Calculated properties

tetragonal NbNiRh2 [P4/mmm] by r2SCAN -> colour CIELAB (L*) 84, colour CIELAB (a*) 0.00, colour CIELAB (b*) 0.00, colour CIELAB (C*) 1
Ba4Ta2WO12 [R3m], at 300 K by r2SCAN -> cubic forces at classical thermal displacements percent of harmonic 16, four phonon percent of heat carrying phonons scattering 7, tunnelling percent of conductivity 17
orthorhombic La2MgZnTe5 [Cmc21], Zr at the La position (Zr_La), Wyck. 4a, frac. coords. 0 0.13 0.38 by r²SCAN+rVV10 with HSE06 band edges -> zero phonon line (hole capture at charge 0) 0.98 eV, relaxation energy (hole capture at charge 0) 0.21 eV, mean phonon energy (hole capture at charge 0) 16 meV, emission peak if radiative (hole capture at charge 0) 0.77 eV
cubic Ti3Zn2O [P4132] by r2SCAN -> volume 13.1 Å³/atom
orthorhombic Sc6RhAu5 [Cmmm] by r2SCAN -> width of hyperbolic range 0.00 eV, mean interband ε2 from 800 to 2500 nm 19
Ba4O(O2)3 [C2/m] by r2SCAN -> hole self-trapping energy 1.14 eV, depth of the self-trapped hole's level 2.47 eV, depth of the level of a hole self-trapped on O 2.47 eV
Zn2PN3 [Cmc21] by r²SCAN0 -> theoretical band gap 5.30 eV; vs measured: optical gap 3.7 eV (at an unstated temperature, by diffuse reflectance spectroscopy, on a powder)
rhombohedral Sr2AuN [R-3m] by HSE06 -> theoretical band gap 1.18 eV
monoclinic PdCu4Au [P21/m] by r2SCAN -> electrons per atom (filled shells, Pd 4d) 9.5, band centre from the Fermi level (filled shells, Pd 4d) -2.75 eV, electrons per atom (filled shells, Cu 3d) 9.8, band centre from the Fermi level (filled shells, Cu 3d) -2.60 eV, electrons per atom (filled shells, Au 5d) 9.7, band centre from the Fermi level (filled shells, Au 5d) -5.06 eV
tetragonal CaCu2O4 [I41/a], Cu self-interstitial (Cu_i) by r²SCAN with HSE06 band edges -> transition level above valence band (+3/+2) 0.03 eV, transition level below conduction band (+3/+2) 2.24 eV, transition level above valence band (+2/+1) 1.32 eV, transition level below conduction band (+2/+1) 0.95 eV, transition level above valence band (+1/0) 2.11 eV, transition level below conduction band (+1/0) 0.16 eV
trigonal TeAsBr [P3m1], lattice parameters set to TeAsCl values by LDA -> lowest optical phonon at the zone centre (negative if imaginary) 95.30 cm⁻¹
Mg4MnN4 [P-1] by r2SCAN -> nearest neighbours (Mn–N) 1.82 Å, nearest neighbours (Mg–N) 2.06 Å
tetragonal Mo3Fe2 [P4/m], double counting: fixed, bands: r2scan, kelvin: 600 by r²SCAN+DMFT at 600 K with a fixed double counting, paramagnetic -> paramagnet's gap by DMFT 0.0 eV
Ta2Ru5 [R-3m] by PET-OMAD-S (machine-learned potential) -> volume 14.6 Å³/atom
orthorhombic Y3MgRh3Zn2 [Amm2] by r2SCAN -> resistivity at 300 K (a) 32 μΩ cm, resistivity at 300 K (b) 40 μΩ cm, resistivity at 300 K (c) 36 μΩ cm
rhombohedral Bi2Te3 [R3m] by HSE06 + SOC -> undoped Seebeck coefficient (300 K) -155 μV/K, undoped Seebeck coefficient (600 K) -99 μV/K, undoped Seebeck coefficient (900 K) -67 μV/K
monoclinic Cs2BaIn2Br6 [C2/m] by r²SCAN+rVV10 -> electrons per atom (filled shells, In 5p) 1.1, electrons per atom (filled shells, Br 4p) 5.6, band centre from the valence band top (filled shells, Br 4p) -2.19 eV
monoclinic In3Ga3AsP5 [Pm] by HSE06 -> theoretical band gap 1.72 eV
monoclinic ScInCrCl6 [C2] by r²SCAN+U+rVV10 -> nearest neighbours (Cr–Cl) 2.40 Å, nearest neighbours (Sc–Cl) 2.44 Å, nearest neighbours (In–Cl) 3.04 Å
orthorhombic Pd4In3Ga4 [Immm] by r2SCAN -> mean Bader basin volume (Pd) 19.5 Å³, mean Bader basin volume (In) 18.1 Å³, mean Bader basin volume (Ga) 15.8 Å³
La2Mo4O15 [P21/c] by PBEsol (remark: without LO-TO splitting) -> top optical phonon 986 cm-1
tetragonal TlInTe2 [I4/mcm] by optB86b-vdW -> energy of formation -0.35 eV/atom
monoclinic Na3AgZr2Se6 [C2/m] by r2SCAN -> hole mass (at 9° from a) 0.46 m_e, hole mass (along b) 0.57 m_e, hole mass (at 9° from the normal to the ab plane) 1.5 m_e
monoclinic MgCd2Te3 [Cc], electron transport by HSE06 + SOC -> highest power factor over relaxation time (300 K) 1.5 ×10¹⁰ W/(m K² s), highest power factor over relaxation time (600 K) 4.0 ×10¹⁰ W/(m K² s), highest power factor over relaxation time (900 K) 7.1 ×10¹⁰ W/(m K² s)
Y5GeS4 [I4/m] by r2SCAN -> electrons per atom (filled shells, Y 4d) 2.1, electrons per atom (filled shells, Ge 4s) 1.3, band centre from the Fermi level (filled shells, Ge 4s) -8.86 eV, electrons per atom (filled shells, Ge 4p) 3.2, band centre from the Fermi level (filled shells, Ge 4p) -2.28 eV, electrons per atom (filled shells, S 3p) 4.7
Hf3Ge [P42/n] by r2SCAN -> shear modulus 69 GPa, Young's modulus 175 GPa
monoclinic Na2Cr2USe6 [C2/m] by r²SCAN shifted to the HSE06 gap -> refractive index at long wavelengths 2.57, electronic permittivity 6.61, refractive index at 589 nm 2.82, birefringence at long wavelengths 0.376, birefringence at 589 nm 0.662, onset of direct absorption at 1 per μm 1.74 eV
HfTi3C2S2 [P3m1] by r2SCAN (remark: metallic, and in good metals electrons carry most of the heat) -> bulk over shear modulus 1.31, longitudinal sound speed 7.54 km/s, transverse sound speed 4.64 km/s, mean sound speed 5.12 km/s, Debye temperature 646 K, minimum lattice thermal conductivity 1.7 W/(m K)
hexagonal Ti3SiC2 [P63/mmc] by phonons alone in r²SCAN, at 300 K -> mean free path of electrons at 300 K 9.0 nm, phonon-limited resistivity at 300 K 18.80 μΩ cm; vs measured: resistivity 22 μΩ cm
rhombohedral NbW2Fe9 [R-3m] by r²SCAN + SOC -> magnetic anisotropy constant -4.39 MJ/m³, magnetic anisotropy energy -0.47 meV per magnetic atom, spin magnetisation 1.56 T
Sc8Ge3SeS4 [R-3m] by r2SCAN -> interband ε2 (3 eV) 9.0, interband ε2 (5 eV) 6.6
tetragonal Sc2MgNbC [P4/mmm] by r2SCAN -> interband ε2 (0.5 eV) 23, interband ε2 (0.75 eV) 28, interband ε2 (1 eV) 27, interband ε2 (1.25 eV) 23, interband ε2 (1.5 eV) 17, interband ε2 (2 eV) 15